Computed values

compound	symmetry	case	method	result	measured
Ca2Cd5Si	P4/mmm	wavelength: 532, thickness: 10	PBEsol, from the optical spectrum	conduction-electron plasma energy 6.03 eV	-
hexagonal Tc₂Os	P6₃/mmc	-	DFT (PBEsol)	ωln 21.0 meV; intrinsic London penetration depth 33 nm; ξ_clean 108 nm; superconducting gap variation over the Fermi surface 45 %; λep⟨(ħω)²⟩ 318 meV²	-
monoclinic Cr₂GeSe₄	C2/m	-	r2SCAN+rVV10	cell volume per atom 21.3 Å3/atom	-
zinc blende boron arsenide	-	+3% biaxial strain in the (001) plane	PBE+D3(BJ)	harmonic average of the effective mass of holes over crystal directions 0.217 mₑ; strain energy 22.09 meV/atom; average of the two in-plane principal stresses (tension taken as positive) 8.248 GPa	-
perovskite YTiO₃	-	-	r2SCAN+U	maximum on-site magnetic moment 0.68 μB; magnetisation μ0M 0.20 T; E(lowest non-FM order) − E(FM) 5 meV per magnetic atom	ordered moment 0.753 μB (for Ti, the component along the 7.6 Å axis, at 2 K, by neutron diffraction, on a powder), saturation moment per atom 0.168 μB (orthorhombic GdFeO3-type perovskite, single crystal, 5 K, SQUID magnetometry)
tetragonal CaNi₂SiP	I4mm	-	DFT (r2SCAN)	magnetic moment per atom 0.00 μB per atom	-
Sr3GaGeN2	P21/m	-	r2SCAN+rVV10, from the Fermi surface	mean plasma frequency 3.20 eV	-
tetragonal K₂ICl	P4/mmm	-	PET-OMAD-S (machine-learned potential)	cell volume per atom 37.4 Å3/atom	-
cubic strontium sulfide	Fm-3m	on the lattice of CaS	PBE0	calculated direct band gap 4.103 eV	unstrained SrS (phase not stated): smallest direct gap 4.83 eV (2 K, at X)
cubic VCuBe₄	F-43m	-	DFT (r2SCAN)	ρ 4.31 g/cm3; E_coh 4.00 eV/atom; density of states at the Fermi level 0.319 per eV per atom	-
tetragonal TiWB₂	I4₁md	-	DFT (r2SCAN)	rigidity modulus 234 GPa; elastic modulus (E) 556 GPa	-
antifluorite sodium sulfide	Fm-3m	at 2 GPa	DFT (PBEsol)	lowest optical-branch frequency at the BZ center (negative for an imaginary mode) 206.8 cm-1; average lattice thermal conductivity at 300 K 8.915 W/m-K; lattice thermal conductivity (κxx + κyy + κzz)/3 at 300 K with one isotope per element 8.945 W/m-K	-
Rb2KAu7	P3m1	-	DFT (r2SCAN)	ρ 9.92 g/cm3; ΔE vs. competing phases 51 meV/atom; E_coh 2.90 eV/atom; density of states at the Fermi level 0.24 per eV per atom	-
CuInSi2As4	I-4	-	a calculation of effective masses (r2SCAN on HSE06's structure, without spin-orbit coupling)	mh* along the lightest direction 0.30 mₑ; hole effective mass in the heaviest direction 0.49 mₑ; VB1–VB2 splitting at the VBM 0.16 eV; minimum energy separation to the next conduction band for states near the CBM 0.22 eV; minimum splitting between the top two valence bands near the VBM 0.09 eV; abs(Ec↑ − Ec↓) 0.00 eV	-
NiCuAl	P3m1	-	DFT (r2SCAN)	lowest optical-branch frequency at the BZ center (negative for an imaginary mode) 109.3 cm-1; phonon-limited in-plane resistivity ρab at 300 K 8.874 micro-ohm cm; phonon resistivity ρph parallel to c at T = 300 K 6.218 micro-ohm cm; electron-phonon coupling strength λ 0.227; conduction-electron mean free path at 300 K 11.92 nm	-
Cu2Si3P5	Imm2	-	DFT (r2SCAN)	fully quasi-harmonic mean linear thermal expansivity at T = 300 K computed with r2SCAN 5.4 ×10⁻⁶ K⁻¹; r2SCAN phonon-mode CTE compensation ratio −α_neg/α_pos at 300 K 8 %	-